monoclinic SnPbS2 in P21/c, #14 / HSE06@PBE / calculated minimum direct band gap: 1.398 eV
GeSi3 in P-4m2, +1.2% biaxial strain in the (110) plane / DFT (PBEsol) / G_H: 58.96 GPa / E_Hill: 142.7 GPa / strain energy: 2.876 meV atom⁻¹ / average of the two in-plane principal stresses (tension taken as positive): 1.844 GPa / Hill-averaged Poisson ratio: 0.210 / longitudinal wave velocity of the polycrystalline aggregate: 7.179 km s⁻¹
orthorhombic UMnO4 in Imma, #74 / r2SCAN+U / calculated minimum direct band gap: 0.98 eV
orthorhombic CoK2O3 in Cmcm, #63, double counting: fixed, kelvin: 600 / PBEsol+DMFT at 600 K with a fixed double counting, paramagnetic / m*/m_DFT from DMFT: 2.9 / electronic specific heat coefficient γ per formula unit from dynamical mean-field theory: 95.8 mJ/(mol K²) / largest long-lived local moment of the paramagnet along a single axis from dynamical mean-field theory: 1.3 μB / max. local √⟨m_z²⟩ (DMFT): 1.98 μB
tetragonal Cd2Au4Eu in I4/mmm, #139 / DFT (r2SCAN) / maximum magnetic moment on an individual atom: 6.79 μB / spontaneous magnetization: 0.57 T / spin polarization ratio at the Fermi energy (absolute value): 31 % / E(lowest non-FM order) − E(FM): 6 meV per magnetic atom
cubic In4P3N in P-43m, #215 / DFT (PBEsol) (remark: doubtful) / D(E) averaged from about 0.4 eV below to about 0.4 eV above E_F: 0.062 states/eV per atom
trigonal Zn2CaAs2 in P-3m1, #164 / DFT (r2SCAN) / ρ: 5.12 g/cm^3 / decomposition energy ΔE_d (compound minus competing phases): -95 meV atom⁻¹ / cohesive energy per atom: 2.96 eV per atom [experiment: density 5.06 g/cm³ (CaAl2Si2 type, X-ray density, X-ray diffraction)]
cubic ordered Al0.25In0.75Sb in P-43m, #215 / PET-OMAD-S (machine-learned potential) / G_H: 21.80 GPa / E_Hill: 55.73 GPa / highest Gamma-point phonon wavenumber of the calculated cell: 285.2 1/cm / ΔE_mix vs. F-43m AlSb and F-43m InSb: 6.229 meV atom⁻¹ / Hill-averaged Poisson ratio: 0.278 / H_V (empirical estimate): 3.291 GPa
monoclinic K2TeI6 in P21/c, #14 / r2SCAN+rVV10 / atomic volume: 41.1 Å^3/atom
rhombohedral PtMnCl6 in R-3, #148 / DFT (r2SCAN) / heat of formation: -0.94 eV per atom
rhombohedral LuNaS2 in R-3m, #166 / HSEsol / calculated E_g: 3.12 eV
zinc-blende AlAs in F-43m, #216, uniaxially strained by -0.5% along [111] / GFN1-xTB (tight binding) / atomic volume: 21.7 Å^3/atom [experiment: unstrained AlAs (F-43m): volume 22.67 Å³/atom (diffraction)]
Sn in Al36Ga10In2N48 / HSE (32% exact exchange) / energy referenced to the fully relaxed bulk binaries: 31 meV per cation
tetragonal Rb2SrO4Ne in I-42d, #122 / DFT (r2SCAN) / heat of formation: -1.35 eV per atom
orthorhombic ordered Zr0.5Ti0.5PCl in Pmm2, #25, 2D sheet, 1 layer thick / PBE+D3(BJ) / energy of cleavage: 0.32 J/m^2
w-InN, (0001) in-plane biaxial strain of -1.6% / PBEsol on HSE06 bands with spin–orbit coupling (remark: doubtful) / μ_p normal to the strained plane at 300 K: 51.52 cm²/(V s) [experiment: unstrained InN (wurtzite, P63mc): hole mobility 30 cm²/(V s) (300 K)]
tetragonal NiBe2S3 in P42/mmc, #131 / hybrid DFT (HSE06) / calculated E_g: 2.51 eV
hexagonal BeV2B6 in P6/mmm, #191 / DFT (r2SCAN) / G: 213.1 GPa / Young modulus: 503 GPa
PbSb2O6-type CaSb2O6 in P-31m, #162 / DFT (r2SCAN) / heat of formation: -2.14 eV per atom
PbHfO3 in Ima2 / DFT (r2SCAN) / magnetization M: 0.00 Bohr magnetons per atom
antifluorite Na2Te / GW (G0W0@PBE) / calculated minimum direct band gap: 3.491 eV
orthorhombic IrW in Pnma, #62 / DFT (PBE) / ρ: 20.56 g/cm^3 / decomposition energy ΔE_d (compound minus competing phases): 77 meV atom⁻¹ / cohesive energy per atom: 8.09 eV per atom / electronic density of states at the Fermi level N(E_F): 0.59 per eV per atom
rhombohedral Zn11Ni6Y2 in R-3m, #166 / DFT (r2SCAN) / heat of formation: -0.27 eV per atom
Na4HCl3 in Pm-3m / DFT (PBE) / CBM effective mass: 0.63 m0